Q: What does r2SCAN give for Fe6IrSi [P4/mmm]?
A: The free-carrier plasma energy without interband screening is 4.94 eV, the minimum unscreened plasma energy over polarizations is 4.84 eV, the lowest-energy plasmon is 17.65 eV, the plasmonic FOM (−Re ε/Im ε) at 633 nm is 0.28, the solar absorptance αs (opaque) is 37 % and the daylight transmittance of a 10 nm film is 21 %.

Q: What does PBEsol give for CsRbCaH4 [I4mm] (+4.5% shear strain between [100] and [001])?
A: The lowest optical phonon frequency at Γ (imaginary shown as negative) is 53.57 cm⁻¹, the mean electronic dielectric constant ε∞ is 3.272 and the n_avg (long-wavelength limit, mean over directions) is 1.809.

Q: What does r²SCAN+rVV10 with HSE06 band edges give for O vacancy in Pd(NO3)2 [P21/c] (site 4e at 0.33 0.19 0.96)?
A: The full width at half maximum of the emission band at 300 K for hole capture at charge -1 is 0.36 eV.

Task: estimate the r2SCAN result for KGa3 [I-4m2] (at 300 K).
Answer: third-order force as a percentage of the second-order force for classical thermal displacements 21, 4ph percentage of the scattering rate of heat-carrying modes 8 and wave-like tunneling share of κL in percent 13

Q: What does r2SCAN give for LiBaCaCuO4 [Pmmm] (1 + 1 superlattice)?
A: The reciprocal of the direction-averaged inverse hole effective mass is 1.033 m_0.

Task: estimate the DD-RSH-CAM result for V_Se in Y2TeSe2 [Immm] (remark: further charges may be stable).
Answer: trap level Et − Ev (2+/+) 1.55 eV, trap depth Ec − Et (2+/+) 0.87 eV, trap level Et − Ev (+/0) 2.03 eV and trap depth Ec − Et (+/0) 0.38 eV

Task: estimate the r²SCAN+rVV10 result for Cr(N2H5)2(SO4)2 [P-1].
Answer: V/N 8.5 A^3/atom
When it is measured, the volume is 8.71 Å³/atom (100 K, diffraction).

Task: estimate the r²SCAN+U result for monoclinic BiCrO3.
Answer: single-crystal elastic constant C46 9.2 GPa

Q: What does HSE06 give for C2H7NS [Cc]?
A: The computed minimum direct band gap is 4.91 eV and the computed band gap with SOC is 4.86 eV.

Task: estimate the r2SCAN result for V5Si3 on c-BN(110).
Answer: specific interfacial energy 4.18 J m-2

Q: What does SCAN give for BeZn3Se2STe [Cm]?
A: The computed bandgap is 1.83 eV.

Task: estimate the r²SCAN+rVV10 result for F-43m ZrCoBi(110) on Pnma GdAlO3(001).
Answer: work per unit area to separate the interface into two free surfaces 1.51 J m-2, shortest interfacial contact distance 1.90 angstrom and interface dipole -0.03 eV

Task: estimate the r²SCAN + SOC result for ZnSnP2 [P-4m2] (remark: The undoped crystal's own electrons and holes change the coefficient by 10 μV/K or more up to 10¹⁸ per cm³ at 900 K, and the second set's often at heavier doping and lower temperature too. Those values hang on the gap, and on giving electrons and holes the same relaxation time. r2SCAN usually makes a gap too narrow. HSE06 gives these bands a gap of 1.27 eV).
Answer: intrinsic a-axis conductivity normalised by the relaxation time τ at 600 K 0.0018 ×10¹⁸ per Ω m s, intrinsic a-axis conductivity normalised by the relaxation time τ at 900 K 0.054 ×10¹⁸ per Ω m s, intrinsic electrical conductivity in the c direction divided by the relaxation time at 600 K 0.0015 ×10¹⁸ per Ω m s and intrinsic electrical conductivity in the c direction divided by the relaxation time at 900 K 0.045 ×10¹⁸ per Ω m s

Task: estimate the r²SCAN+rVV10 result for Pt3RhTe8 [C2/m] (remark: metallic, and in good metals electrons carry most of the heat).
Answer: Pugh ratio (K/G) 1.55, longitudinal wave velocity 3.29 km s⁻¹, vt 1.94 km s⁻¹, mean sound speed 2.15 km s⁻¹, θ_Debye 219 K and theoretical minimum κL 0.47 W/m·K

Q: What does r²SCAN+rVV10 give for LaYSe2 [R-3m]?
A: The V/N is 25.8 A^3/atom.

Q: What does r²SCAN+U+rVV10 give for CdI2-type NiO2?
A: The V/N is 9.6 A^3/atom.

Task: estimate the r2SCAN result for Fe3Pt [I4/mmm].
Answer: mass density 11.4 g/cc

Task: estimate the r2SCAN result for Y2ScCrS6 [P21/c] (remark: Some of its fitted couplings may be false, so none of these values can be relied on).
Answer: θCW -2.1 K

Q: What does HSE06 give for Rb2Au2ZrSe4 [C222]?
A: The computed minimum direct band gap is 1.93 eV, the computed band gap with SOC is 1.75 eV and the computed min. direct gap (incl. SOC) is 1.88 eV.

Task: estimate the r²SCAN+U shifted to the HSE06 gap result for Sr3MnNb2O9 [P-3m1].
Answer: computed absorption onset relative to the band gap 0.54 eV, E_onset (direct absorption, α = 10/μm) 4.47 eV, α at 589 nm (direct transitions only) 0.00 per μm and η_max of an ideal 0.5 μm thick solar cell (direct transitions only) 4.5 %

Task: estimate the r²SCAN+rVV10 result for yttrium diboride (10-11) on diyttrium carbide (0001).
Answer: work per unit area to separate the interface into two free surfaces 2.10 J m-2, shortest interfacial contact distance 2.73 angstrom and work function of YB2 minus that of Y2C -0.70 eV

Task: estimate the r²SCAN+rVV10 result for LiAg5Br6 [P3m1].
Answer: mean Bader atomic volume of lithium 4.2 Å3, mean Bader atomic volume of silver 21.9 Å3 and mean Bader atomic volume of bromine 34.9 Å3

Task: estimate the PBE0 result for cubic spinel CdCr2O4.
Answer: formation energy from the elements -2.05 eV per atom

Task: estimate the HSE06 result for Pb4S3 [R-3m].
Answer: D(E) averaged from about 0.2 eV below to about 0.2 eV above EF 0.299 states/eV per atom

Task: estimate the r²SCAN+rVV10 result for BaCa2SnBr8 [P2/m].
Answer: electric field gradient Vzz at Ba 2.43 ×10²¹ V/m², electric field gradient asymmetry η at the barium nucleus 0.76, absolute value of the nuclear quadrupole coupling constant of barium 13.9 MHz, highest Ba NQR frequency 7.57 MHz, electric field gradient Vzz at Ca 0.94 ×10²¹ V/m² and electric field gradient asymmetry η at the calcium nucleus 0.40

Q: What does DD-RSH-CAM give for Mg_Al in Al2SiTe [I-42d] (remark: further charges may be stable)?
A: The trap level Et − Ev (0/-) is 0.58 eV and the trap depth Ec − Et (0/-) is 1.07 eV.

Q: What does PBEsol give for NiAgIn4 [P4/mmm]?
A: The V/N is 21.1 A^3/atom.

Task: estimate the r2SCAN result for Sr2Ag2ZrS5 [C2/m].
Answer: dNN(Ag–S) 2.51 angstrom, dNN(Zr–S) 2.54 angstrom and dNN(Sr–S) 3.00 angstrom

Q: What does r2SCAN give for Mg2Si3O8 [C2/m]?
A: The mass density is 3.69 g/cc, the energy above the lowest-energy combination of other phases is 125 meV per atom and the cohesive energy is 6.02 eV per atom.

Q: What does r²SCAN with HSE06 band edges give for Mg_Ag in α-MgAgSb (site 4a at 0 0 0.25) (remark: further charges may be stable)?
A: The trap level Et − Ev (+/0) is 0.29 eV and the trap depth Ec − Et (+/0) is 0.00 eV.

Q: What does r2SCAN give for Ta2RuPtSn2 [I-42d] (at 600 K)?
A: The κph is 6.0 W/m·K, the lattice contribution to thermal conductivity in the isotopically pure limit is 6.0 W/m·K, the lattice thermal conductivity κL for 100 nm grains is 3.9 W/m·K, the lattice thermal diffusivity is 2.9 mm²/s, the isochoric heat capacity per unit volume is 2.06 MJ/(m³ K) and the heat-capacity-weighted mean anharmonic linewidth relative to frequency (%) is 1.0.

Q: What does r2SCAN give for Y3CP [Cmcm] (remark: metallic, and in good metals electrons carry most of the heat)?
A: The Pugh ratio (K/G) is 1.57, the longitudinal wave velocity is 5.88 km s⁻¹, the vt is 3.45 km s⁻¹, the mean sound speed is 3.82 km s⁻¹, the θ_Debye is 412 K and the theoretical minimum κL is 0.93 W/m·K.